{"compound": "AlCuNiTi", "space_group": "F-43m", "method": "rMS-RPBEl", "DOS within ~0.2 eV of EF [states/eV per atom]": 0.509, "average Fermi velocity [10⁵ m/s]": 3.364}
{"compound": "TiRe (100) grown on Y6WO12 (01-12)", "method": "r2SCAN+rVV10", "minimum atom–atom distance between film and substrate [Å]": 1.99, "interface dipole [eV]": 1.10}
{"compound": "CaNi2P2O8", "space_group": "R-3", "system": "Sr substituting for Ca, 1 in 4", "method": "r²SCAN", "net μ_spin per cell [Bohr magnetons]": 0.000, "maximum site-projected spin moment [Bohr magnetons]": 1.699}
{"compound": "orthorhombic Sb2Se3", "space_group": "Pnma", "method": "RPBE", "remark": "it relaxed far from the starting structure; the highest of several in any direction", "νLO(Γ) [cm⁻¹]": 229}
{"compound": "MgCd3Te4", "space_group": "I-42m", "method": "r2SCAN + SOC", "intrinsic conductivity normalised by the relaxation time τ at 900 K [×10¹⁸ per Ω m s]": 0.00067}
{"compound": "Ag3NpCl7", "space_group": "Cm", "method": "r2SCAN+rVV10", "E_hull [meV atom⁻¹]": 62, "cohesive energy of the solid [eV/atom]": 3.45, "ρ [g/cm3]": 4.51, "formation energy with SOC [eV/atom]": -1.316}
{"compound": "Li31MnO8SeCl15", "space_group": "Pm", "method": "r²SCAN", "calculated VBM–CBM gap [eV]": 2.43}
{"compound": "ZnBa2SbO6", "space_group": "R-3m", "method": "r²SCAN", "calculated VBM–CBM gap [eV]": 0.29}
{"compound": "Zn3O9S2", "space_group": "P2_1/m", "method": "r²SCAN", "average volume per atom [Å³ per atom]": 12.3, "experiment": "volume = 12.29 Å³/atom (diffraction)"}
{"compound": "ordered Hf0.8Zr0.2Ru", "space_group": "P4/mmm", "method": "r²SCAN", "elastic stiffness constant C11 [GPa]": 398, "elastic stiffness constant C12 [GPa]": 110, "elastic stiffness constant C13 [GPa]": 109, "elastic stiffness constant C33 [GPa]": 400, "elastic stiffness constant C44 [GPa]": 83.8, "elastic stiffness constant C66 [GPa]": 84.0}
{"compound": "Au3Ag5", "space_group": "P2/m", "method": "MACE-MPA-0 (machine-learned potential)", "formation energy [eV/atom]": -0.04}
{"compound": "Sn3NiCa", "space_group": "I4mm", "method": "r²SCAN", "formation energy [eV/atom]": -0.36}
{"compound": "α-GaAgO2", "system": "+2% [11-20] uniaxial strain", "method": "HSE", "cell parameter a [Å]": 2.998, "cell parameter along the c axis [Å]": 18.52, "ρ [g/cm3]": 7.151, "mean nearest-neighbor separation [Å]": 2.010, "shortest Ag–X distance (X in the first shell) [Å]": 2.095, "maximum distance from Ag to its first-shell neighbors [Å]": 2.095, "experiment": "unstrained GaAgO2 (3-layer polytype, R-3m): a = 2.989, c = 18.534 Å (powder)"}
{"compound": "Cu2HgSiS4 (010) grown on La2SiO5 (10-1)", "method": "r2SCAN+rVV10", "work of separation [J/m^2]": 0.471, "minimum atom–atom distance between film and substrate [Å]": 2.03, "interface dipole [eV]": 0.710}
{"compound": "Na2K2F5", "space_group": "C2/m", "method": "HSE", "calculated lowest direct bandgap [eV]": 2.64}
{"compound": "FeKTeO6", "space_group": "P312", "method": "r2SCAN+U", "average volume per atom [Å³ per atom]": 14.7}